Computed values

When tetragonal Al2 Mn1 in #123 (keeping the MnGa2 lattice) is calculated with GGA-PBEsol, the elastic constant C12 is 9.76 GPa, the elastic constant C13 is 50.84 GPa, the elastic constant C33 is 181.1 GPa, the elastic constant C44 is 79.12 GPa, the largest spin moment on one atom is 1.276 μB and the Poisson's ratio (Hill average) is 0.212. When AlB2-type CrB2 in #191 is calculated with r²SCAN, the elastic constant C12 is 134.2 GPa, the elastic constant C13 is 98.07 GPa, the elastic constant C33 is 393.0 GPa, the elastic constant C44 is 169.6 GPa, the largest spin moment on one atom is 2.079 μB and the Poisson's ratio (Hill average) is 0.184. When CrB2 (P6/mmm) is measured, the C12 is 117.3 GPa (single crystal, 300 K, rectangular parallelepiped resonance), the C13 is 119.7 GPa (single crystal, 300 K, rectangular parallelepiped resonance), the C33 is 343.3 GPa (single crystal, 300 K, rectangular parallelepiped resonance), the C44 is 143.1 GPa (single crystal, 300 K, rectangular parallelepiped resonance), the ordered moment is 0.5 μB (hexagonal C32 (AlB2-type), single crystal, for Cr, neutron scattering) and the Poisson's ratio is 0.207 (300 K, Hill average of measured elastic constants).